B1 CaO, -2% biaxial strain in the (111) plane / DFT (PBEsol) (remark: without LO-TO splitting) / highest-frequency Γ mode without LO–TO splitting 299 cm^-1 [measured: unstrained CaO (Fm-3m): highest zone-centre phonon = 295 cm⁻¹ (infrared dielectric response)]
W2Al (space group I4/mcm, #140) / optB88-vdW / volume 15.5 Å³ per atom
Sn2PbZnSeTe3 (space group Amm2, #38) / HSE06 hybrid DFT (remark: doubtful: the gap is so narrow that the bands may be inverted) / electron effective mass 0.17 m₀
TaRh6Pt5 (space group Cmmm, #65) / r2SCAN meta-GGA / EFG tensor eigenvalue Vzz for Ta -3.01 ×10²¹ V/m² / magnitude of e²qQ/h at the Ta site 231 MHz / highest Ta NQR frequency 46.2 MHz